Calculations on Rb₂PdH₄ (space group P4₂/mnm) with HSE06 yield a magnetization M of 0.00 μ_B/atom.
Calculations on HfSiC₂ (space group P4̄m2) (+1% (001) biaxial strain) with r²SCAN yield a perpendicular strain ε_⊥ along the (001) normal of -0.873 %.
With r2SCAN+rVV10, we obtain for FeTlAs (space group Pmm2) a magnetization M of 0.00 μ_B/atom.
Calculations on Sr₂OCl₂ (space group Cmmm) (under an applied pressure of 6 GPa) with r²SCAN yield a m_e* of 0.60 mₑ.
Calculations on a (101̄0)-oriented film of Pd (palladium) (approximately 9 Å thick, with Rh on the outermost Pd sites) with PBEsol (remark: doubtful) yield an electronic DOS in a window of about ±0.2 eV centered on the Fermi energy of 2.032 states/eV per atom.
Calculations on T2-MgAl2C2 (space group P-3m1) (at 8 GPa) with PBEsol yield a wavenumber of the lowest-lying optical phonon at the Brillouin zone centre (negative if imaginary) of 255.8 cm-1, an average κ_L at 300 K of 24.27 W m⁻¹ K⁻¹, a κ_L perpendicular to c at 300 K of 26.28 W m⁻¹ K⁻¹, a lattice thermal conductivity in the c direction at 300 K of 20.25 W m⁻¹ K⁻¹ and a κ_l,avg (300 K, no isotope scattering) of 25.12 W m⁻¹ K⁻¹.
With r2SCAN+rVV10, we obtain for Ba4As2O (space group I4mm) a volumetric mass density of 5.22 g/cm3, an E_compound − E_competing phases of -30 meV per atom and an energy of cohesion of 4.36 eV per atom.
Calculations on TaWMo₂ (space group Fm3̄m) with PBEsol yield a wavenumber of the lowest-lying optical phonon at the Brillouin zone centre (negative if imaginary) of 166.4 cm-1, a dimensionless electron–phonon coupling λ_el-ph of 0.262 and a mean free path l_e of conduction electrons at 300 K of 17.76 nm.
Calculations on NaBiTi2O6 (space group I4mm) with r2SCAN+rVV10 yield a calculated min. direct gap of 2.91 eV. In the lab, Bi0.5Na0.5TiO3 (rhombohedral perovskite, R3c) shows a band gap of 3.3 eV.
Calculations on Y3Pt2Ge5 (space group Cmcm) with r²SCAN yield a formation energy per atom of -0.91 eV per atom.
With rev-vdW-DF2, we obtain for GaSc₃O₆ (space group R3) (+2% (0001) biaxial strain) a m_e* of 1.97 mₑ.
Calculations on a sheet of InGaSSe (space group P3m1) (2 layers) with PET-OMAD-S+D3(BJ) (machine-learned potential) yield a cleaving energy of 0.44 J m⁻².
Calculations on alpha-NaFeO2-type potassium bismuth sulfide with r2SCAN+D4 yield a calculated electronic band gap of 1.81 eV. Experiment gives KBiS2 (R-3m) a band gap of 1.55 eV (powder, diffuse reflectance).
With r²SCAN, we obtain for zinc-blende silicon carbide a calculated lowest direct band-gap energy E_dir of 5.060 eV. In experiments on it, the smallest direct gap is 6.0 eV (cubic, 300 K).
With r²SCAN, we obtain for K₃RhF₆ (space group P2₁/c) a calculated electronic band gap of 2.81 eV.
With r2SCAN linear response, Monte Carlo, we obtain for NiF₃ (nickel trifluoride) (space group R3̄) (transition: Curie) a linear-response Curie temperature T_C of 107 K.
With PBEsol, we obtain for NbVC (space group P3m1) an atomic volume of 12.2 A^3/atom.
Calculations on zinc-blende beryllium telluride with PBE yield an atomic volume of 22.7 A^3/atom.
Calculations on Cs3Sn2Br9 (space group Pnma) (no spin) with r2SCAN+rVV10 yield a volumetric mass density of 4.48 g/cm3 and an energy of cohesion of 3.03 eV per atom.
Calculations on a 2D sheet of MoSe₂ (molybdenum diselenide) (bilayer, one layer rotated by 180°, Se at the hollow site) with LDA yield a bilayer binding energy of 0.166 J m⁻².
Calculations on AuCu3-type ScIn₃ with rSCAN yield an electronic DOS in a window of about ±0.2 eV centered on the Fermi energy of 0.457 states/eV per atom.
With rev-vdW-DF2, we obtain for a 2D sheet of Ge₂SeTe (space group P2₁/m) (1 ML) a cleaving energy of 0.48 J m⁻².
With r2SCAN+rVV10, we obtain for SrBe₂As₂ (space group P3̄m1) a formation energy per atom of -0.73 eV per atom.
Calculations on pyrite-type rhodium ditelluride with PBEsol yield an atomic volume of 22.1 A^3/atom. In the lab, it shows a volume of 22.27 Å³/atom (diffraction).
Calculations on Hf₃Zr₃CoIn₂ (space group P6̄2m) with r²SCAN (remark: the magnetic order is undecided) yield a magnetization M of 0.10 μ_B/atom.
With PBE, we obtain for Cs₄Cu₃F₈ (space group I4/mmm) a calculated electronic band gap of 0.67 eV.
With RPBE, we obtain for Bi₂PtTeSe₄ (space group P3m1) (compare: mixture) a GGA-RPBE atomic volume of 36.59 A^3/atom and a formation energy computed using the RPBE functional of -0.332 eV per atom.
With PBEsol, we obtain for NiAs-type palladium antimonide (under biaxial strain of +3% in the (0001) plane, other dimensions fixed) an electron-phonon resistivity at 300 K of 17.5 μΩ cm.
Calculations on hexagonal FeInO₃ with PBE yield an atomic volume of 12.1 A^3/atom. Measurements on it find a volume of 11.67 Å³/atom (296 K, diffraction).
Calculations on TaCo₂Ag (space group P4/mmm) with r²SCAN (remark: doubtful) yield an electronic DOS in a window of about ±0.2 eV centered on the Fermi energy of 0.159 states/eV per atom.
With r2SCAN+U, we obtain for LiFe(SeO₃)₂ (space group I4̄2d) a max. atomic moment of 4.02 Bohr magnetons, a magnetisation μ_0M of 0.00 T and an energetic preference for ferromagnetism over the lowest-lying alternative ordering of -14 meV per magnetic atom.
Calculations on ZrRuN (space group P4/nmm) with PBEsol yield an orientation-averaged ρλ product of 9.887 10⁻¹⁶ Ω m², a resistivity–mean free path product in the basal plane of 7.280 10⁻¹⁶ Ω m² and a ρλ product along [001] of 34.81 10⁻¹⁶ Ω m².